First-principles data

Q: What does r²SCAN+rVV10 give for Rb2ZnSnSe4 in I-42m?
A: The volume is 28.6 Å³ per atom.

Task: estimate the r²SCAN+U+rVV10 result for Br3 Cr1 In1 in P21/c.
Answer: elastic constant (C11) 30.9 GPa, elastic constant (C12) 12.3 GPa, elastic constant (C13) 17.2 GPa, elastic constant (C22) 33.7 GPa, elastic constant (C23) 13.5 GPa and elastic constant (C33) 26.1 GPa

Q: What does r2SCAN give for Ag1 Sn1 Ti6 in P-6m2?
A: The theoretical band gap with spin-orbit coupling is 0.00 eV.

Q: What does r²SCAN+rVV10 give for Cl4 Li1 Na2 Tl1 in Cmcm?
A: The mean Bader basin volume (Na) is 9.1 Å³, the mean Bader basin volume (Li) is 3.4 Å³, the mean Bader basin volume (Tl) is 30.7 Å³ and the mean Bader basin volume (Cl) is 34.0 Å³.

Task: estimate the r²SCAN+rVV10 result for LaPd4Bi4 in I4/m.
Answer: width of hyperbolic range 0.00 eV and mean interband ε2 from 800 to 2500 nm 34

Task: estimate the HSE06 + spin-orbit coupling result for electrons in Mg3MoO6 in R-3.
Answer: Seebeck coefficient at 300 K (doping 1e+18 per cm³) -740 μV/K, Seebeck coefficient at 300 K (doping 1e+19 per cm³) -542 μV/K, Seebeck coefficient at 300 K (doping 1e+20 per cm³) -345 μV/K and Seebeck coefficient at 300 K (doping 1e+21 per cm³) -161 μV/K

Task: estimate the r²SCAN shifted to the HSE06 gap result for Ga1 La1 O5 Sr2 in Fmmm.
Answer: refractive index at 589 nm (along a) 1.96, refractive index at 589 nm (along b) 1.95 and refractive index at 589 nm (along c) 1.94

Task: estimate the Eliashberg theory (on r²SCAN's linear response, with PBEsol's spin-orbit correction) result for C2 Ta1 Zr1 in R-3m.
Answer: coherence length without defects in r2SCAN, with any correction for spin-orbit coupling 158 nm, product of λ and the phonons' mean square energy in r2SCAN, with any correction for spin-orbit coupling 1246 meV² and logarithmic mean energy of the phonons that couple in r2SCAN, with any correction for spin-orbit coupling 30.0 meV

Task: estimate the r²SCAN+rVV10 result for As2 Ba2 Ni1 in C2/m.
Answer: absorption of a small sphere in water (400 to 700 nm) 19 μm²/μm³ and absorption of a small sphere in water (700 to 1350 nm) 5.9 μm²/μm³

Q: What does r2SCAN give for K2 Li2 O4 Si1 in P-1?
A: The electrons per atom (filled shells, K 3p) is 5.9, the band centre from the valence band top (filled shells, K 3p) is -12.28 eV, the electrons per atom (filled shells, Si 3p) is 0.9, the band centre from the valence band top (filled shells, Si 3p) is -3.37 eV, the electrons per atom (filled shells, O 2p) is 5.3 and the band centre from the valence band top (filled shells, O 2p) is -1.83 eV.

Task: estimate the r2SCAN result for Bi3 Cu1 S6 Sr1 in Pmc21.
Answer: volume 24.0 Å³ per atom

Q: What does PBEsol+DMFT at 600 K with no U on the anions give for Mn2PtO6 in Pnnm (double counting: following, bands: pbesol, kelvin: 600, wavelength: 633)?
A: The gap of the paramagnet in DMFT's optics is 0.6 eV, the reflectance at 633 nm by DMFT is 32 %, the absorption coefficient at 633 nm by DMFT is 17.7 per μm, the photon energy at which an insulator's absorption reaches 5 per μm by DMFT is 1.3 eV and the solar absorptance of an insulator's 200 nm film by DMFT is 75 %.

Q: What does RS-DDH give for Mg2 S1 Te4 Zn3 in R3m?
A: The theoretical smallest direct gap is 2.237 eV.

Q: What does r2SCAN give for Fe1 Ni1 Pt8 in P2/m?
A: The magnetic moment is 0.59 μB per atom.

Task: estimate the PBEsol result for Li2 Nb5 O16 Ta1 in P1.
Answer: mean electronic relative permittivity 5.652 and long-wavelength refractive index (mean over directions) 2.377

Task: estimate the r2SCAN result for C1 Eu1 F1 O3 in C2.
Answer: electron density of states mass 14 m_e, effective density of conduction states at 300 K 1.3e+21 per cm³, distance to the next conduction band of its spin 0.11 eV, distance to the conduction bottom of the other spin 4.19 eV, hole mass 13 m_e and hole density of states mass 9.8 m_e

Task: estimate the HSE06 result for Cl6 In2 Na1 Ti1 in R-3.
Answer: magnetic moment 0.10 μB per atom

Task: estimate the PET-OMAD-S (machine-learned potential) result for Ge3 La1 Si2 in Imm2.
Answer: transverse speed of sound in a polycrystal 2.846 km/s and elastic Debye temperature 350.0 K

Task: estimate the HISS result for S1 Se7 Sn3 Zr1 in P1.
Answer: theoretical widest gap near the Fermi level 0.382 eV and theoretical gap between filled and empty levels 0.382 eV

Q: What does r2SCAN give for tristrontium tungstate (Sr3WO6) in P21/c?
A: The static dielectric constant is 20.5.

Q: What does r²SCAN+rVV10 give for Cu3 Pd3 Te8 in R-3m?
A: The nearest neighbours (Cu–Te) is 2.53 Å and the nearest neighbours (Pd–Te) is 2.70 Å.

Task: estimate the r2SCAN result for Cu6 Mg12 Rh1 in Im-3.
Answer: reflectance (450 nm) 75 %, reflectance (550 nm) 78 %, reflectance (633 nm) 79 % and reflectance (650 nm) 80 %

Q: What does r2SCAN give for a Ba1 Ca6 O17 P4(11-20) slab in R-3m (top layer 2 Ca, then 4 O)?
A: The surface energy is 0.85 J/m².

Task: estimate the vdW-DF3-opt2 result for lanthanum sesquisulfide (La2S3) in Pnma.
Answer: lattice constant a 7.544 Å, lattice constant b 4.137 Å and lattice constant c 15.749 Å
Measurements on it find a = 7.66, b = 4.22, c = 15.95 Å (diffraction, on the paper's own axes).